Compound & Space group & System & Functional & Remark & Result & lab value \\
\hline
BaCa2Cu3O9SrTl & No. 6 & - & r2SCAN meta-GGA & - & field gradient Vzz (Sr) -4.47 ×10²¹ V/m²; field gradient's asymmetry (Sr) 0.02; quadrupole coupling size (Sr) 33.0 MHz; highest NQR line (Sr) 5.50 MHz & - \\
Cu4TiTe4 & I-42m & - & r2SCAN + spin-orbit coupling & The undoped crystal's own electrons and holes change the coefficient by 10 μV/K or more up to 10¹⁹ per cm³ at 900 K, and the second set's often at heavier doping and lower temperature too. Those values hang on the gap, and on giving electrons and holes the same relaxation time. r2SCAN usually makes a gap too narrow. HSE06 gives these bands a gap of 1.47 eV & undoped Seebeck coefficient (600 K) 43 μV/K; undoped Seebeck coefficient (900 K) 97 μV/K & - \\
CaF4Pd & No. 140 & (001) facet, terminated by half a plane of Pd, with 2 F beneath, from the bulk band edges & r2SCAN meta-GGA & - & surface ionization energy 6.95 eV & - \\
As4S3Te3 & - & two-dimensional structure & DFT (PBEsol) & - & lattice constant a 3.781 Å; lattice constant b 6.665 Å; mean distance to the nearest neighbour 2.538 Å; height between the outermost atoms 6.767 Å; shortest distance from As to its first shell of neighbours 2.341 Å; longest distance from As to its first shell of neighbours 3.251 Å & - \\
Nb3O24Sc11 & No. 1 & p-type conduction & HSE06 + spin-orbit coupling & - & Seebeck coefficient at 900 K (doping 1e+18 per cm³) 806 μV/K; Seebeck coefficient at 900 K (doping 1e+19 per cm³) 608 μV/K; Seebeck coefficient at 900 K (doping 1e+20 per cm³) 410 μV/K; Seebeck coefficient at 900 K (doping 1e+21 per cm³) 214 μV/K & - \\
Y3Ni7B2 & R-3m & - & r2SCAN meta-GGA & - & electrons per atom (filled shells, Y 4d) 2.3; band centre from the Fermi level (filled shells, Y 4d) -2.72 eV; electrons per atom (filled shells, Ni 3d) 8.8; band centre from the Fermi level (filled shells, Ni 3d) -2.39 eV; electrons per atom (filled shells, B 2p) 2.7; band centre from the Fermi level (filled shells, B 2p) -4.40 eV & - \\
Ga3Ir4La2Sb & No. 115 & - & r2SCAN meta-GGA & - & electrons per atom (filled shells, Sb 5p) 3.1; band centre from the Fermi level (filled shells, Sb 5p) -4.30 eV & - \\
B2S2Te & No. 1 & - & r2SCAN+rVV10 & - & theoretical least direct gap 0.93 eV & - \\
Gd3Si5 on Si(001), with segregated Sr & - & - & r2SCAN meta-GGA & - & interface energy 0.78 J/m² & - \\
delafossite CuO2Y & No. 166 & yttrium-site zirconium & r2SCAN with HSE06 band edges & - & zero phonon line (hole capture at charge -1) 2.69 eV; relaxation energy (hole capture at charge -1) 0.72 eV; mean phonon energy (hole capture at charge -1) 53 meV; lower bound on the Huang Rhys factor (hole capture at charge -1) 13.6; classical barrier to nonradiative capture (hole capture at charge -1) 1.34 eV; emission peak if radiative (hole capture at charge -1) 1.97 eV & - \\
Li2HfF6 & P-31m & interstitial Li & r2SCAN with HSE06 band edges & - & emission width at 300 K (hole capture at charge 0) 0.64 eV & - \\
Br2Ca2FH & No. 115 & - & PET-MAD-S 1.6 (machine-learned potential) & doubtful: it relaxed to a cell whose proportions differ from the given one's by over 8% & energy of formation -2.48 eV/atom & - \\
HgSnSr & No. 186 & (20-23) facet & r2SCAN+rVV10 & - & surface energy 0.88 J/m2 & - \\
thiospinel zinc thiochromite & - & - & DFT (PBEsol) & in its own antiferromagnetic order & net moment 0.00 μB/atom & saturation moment per atom = 0.8571 μB (single crystal, in a saturating field, 1.5 K, pulsed-field magnetisation) \\
AsO6ScZn2 & No. 15 & - & r2SCAN meta-GGA & - & bulk over shear modulus 2.77; longitudinal sound speed 6.82 km/s; transverse sound speed 3.37 km/s; mean sound speed 3.78 km/s; Debye temperature 505 K; minimum lattice thermal conductivity 1.5 W/(m K) & - \\
SnTe & Pnma & - & r2SCAN + spin-orbit coupling & The undoped crystal's own electrons and holes change the coefficient by 10 μV/K or more up to 10¹⁸ per cm³ at 300 K, up to 10¹⁹ at 600 K and up to 10²⁰ at 900 K, and the second set's often at heavier doping and lower temperature too. Those values, of which some even have their sign reversed, hang on the gap, and on giving electrons and holes the same relaxation time. r2SCAN usually makes a gap too narrow. HSE06 gives these bands a gap of 0.37 eV & undoped Seebeck coefficient with scattering by density of states (900 K) -68 μV/K & - \\
a-Hf24.9Sc10.2O65 & - & - & r2SCAN+rVV10 & a learned potential made the glass & density 8.199 g/cm³; Young's modulus 151 GPa; mean coordination of the cations 6.41; mean bond length 2.118 Å; formation energy -3.76 eV/atom & - \\
GeIrMg2 & No. 194 & - & r2SCAN meta-GGA & - & mean interband ε2 from 800 to 2500 nm 11 & - \\
Ga2(SeO4)3 & R-3 & - & r2SCAN meta-GGA & - & electron mass (in the ab plane) 0.53 m_e; electron mass (along c) 0.53 m_e & - \\
HfPt2Zn2 & No. 70 & - & r2SCAN meta-GGA & - & reflectance (450 nm) 51 %; reflectance (550 nm) 54 %; reflectance (633 nm) 55 %; reflectance (650 nm) 55 % & - \\
CuK2O7P2 & No. 113 & - & r2SCAN and HSE06 & - & strongest infrared line 1027 cm-1; strongest infrared line's intensity 2611 km/mol; total infrared intensity 7623 km/mol; highest polar longitudinal frequency 1244 cm-1 & - \\
CaV2PdO8 & P-3 & - & DFT (PBEsol) & - & lowest optical phonon at the zone centre (negative if imaginary) -47.14 cm⁻¹; mean electronic relative permittivity 5.985; long-wavelength refractive index (mean over directions) 2.446 & - \\
AlAs(110) (F-43m) covered by SrZn2As2(10-11) (P-3m1) & - & - & r2SCAN+rVV10 with HSE06 band edges & - & valence offset (film less substrate) 0.858 eV; conduction offset (film less substrate) -0.0341 eV & - \\
CMn6NZn2 & No. 123 & - & r2SCAN meta-GGA & the magnetic order is undecided & largest atomic moment 3.27 μB; magnetisation 0.54 T; size of the spin polarisation at Fermi level 15 %; lead of parallel spins over the best other order -18 meV per magnetic atom & - \\
cinnabar-type HgSe & P3221 & holes & r2SCAN + spin-orbit coupling & The undoped crystal's own electrons and holes change the coefficient by 10 μV/K or more up to 10¹⁸ per cm³ at 900 K, and the second set's often at heavier doping and lower temperature too. Those values hang on the gap, and on giving electrons and holes the same relaxation time. r2SCAN usually makes a gap too narrow. HSE06 gives these bands a gap of 1.40 eV & highest power factor over relaxation time (300 K) 12 ×10¹⁰ W/(m K² s); highest power factor over relaxation time (600 K) 29 ×10¹⁰ W/(m K² s); highest power factor over relaxation time (900 K) 45 ×10¹⁰ W/(m K² s) & - \\
Au3Ga7Ho & No. 167 & - & r2SCAN+rVV10 & - & energy of formation -0.40 eV/atom & - \\
O11PbTa2V2 & No. 166 & conduction-band electrons & HSE06 + spin-orbit coupling & - & highest power factor over relaxation time (300 K) 12 ×10¹⁰ W/(m K² s); highest power factor over relaxation time (600 K) 27 ×10¹⁰ W/(m K² s); highest power factor over relaxation time (900 K) 35 ×10¹⁰ W/(m K² s) & - \\
C3Hf2P3Ti4 & No. 15 & - & r2SCAN meta-GGA & - & states at the Fermi level per eV per atom of its element (Hf 5d) 0.62; states at the Fermi level per eV per atom of its element (Ti 3d) 1.02; states at the Fermi level per eV per atom of its element (C 2p) 0.097; states at the Fermi level per eV per atom of its element (P 3p) 0.22 & - \\
PdAuNiSn2 & P3m1 & - & r2SCAN meta-GGA & - & energy of formation -0.21 eV/atom & - \\
AuO3Sb & No. 12 & p-type conduction & r2SCAN + spin-orbit coupling & The undoped crystal's own electrons and holes change the coefficient by 10 μV/K or more up to 10²⁰ per cm³ at 300 K, up to 10²⁰ at 600 K and up to 10²¹ at 900 K, and the second set's often at heavier doping and lower temperature too. Those values, of which some even have their sign reversed, hang on the overlap, and on giving electrons and holes the same relaxation time. r2SCAN can close a real gap. HSE06 gives these bands a gap of 0.44 eV & Seebeck coefficient at 600 K (doping 1e+18 per cm³) -25 μV/K; Seebeck coefficient at 600 K (doping 1e+19 per cm³) -20 μV/K; Seebeck coefficient at 600 K (doping 1e+20 per cm³) 27 μV/K; Seebeck coefficient at 600 K (doping 1e+21 per cm³) 70 μV/K & - \\
CuIr3Sn4Sr2 & No. 115 & - & r2SCAN meta-GGA & - & electrons per atom (filled shells, Ir 5d) 8.3; band centre from the Fermi level (filled shells, Ir 5d) -2.43 eV; electrons per atom (filled shells, Cu 3d) 9.8; band centre from the Fermi level (filled shells, Cu 3d) -3.21 eV; electrons per atom (filled shells, Sn 5s) 1.5; band centre from the Fermi level (filled shells, Sn 5s) -7.89 eV & - \\
SiC2N4(111) (Pn-3m) with a PrMg(111) (Pm-3m) overlayer & - & - & r2SCAN+rVV10 & - & shortest distance across 2.32 Å & - \\